DFT results

delafossite CuAlO2 [R-3m, #166], under biaxial strain of -3% in the (0001) plane; DFT (PBEsol); volume per atom: 9.4 Å³ per atom; vs observed: unstrained CuAlO2 (R-3m): volume = 10.04 Å³/atom (diffraction)
Na2NiN [P2/c, #13]; r2SCAN meta-GGA; volume per atom: 15.1 Å³ per atom
Si8CGe7 [C2, #5], under biaxial strain of +0.75% in the (001) plane; PET-MAD-S 1.6 (machine-learned potential); volume per atom: 19.7 Å³ per atom
Co6OF11 [Amm2, #38]; r2SCAN+U; volume per atom: 11.5 Å³ per atom